DFT results

Compound	Symmetry	Case	Method	Calculated smallest direct gap [eV]	observed
As2 Ga3 P1	I-4m2	+2.4% biaxial (001) strain at constant perpendicular cell length	TASK	1.593	-
MgSbTe2Br	C2/m	on the lattice of MgSbSe2Br	hybrid DFT (HSE06)	1.673	-
Mg3 N1 Sb1	Pm-3m	-1.6% biaxial strain parallel to (001)	hybrid DFT (HSE06)	1.405	Mg3 N1 Sb1 (Pm-3m): smallest direct gap = 1.3 eV (film, 295 K, optical absorption onset)
β-SrCN<sub>2</sub>	-	+3.6% [11-20]/[0001] shear strain	MN12-SX	4.435	-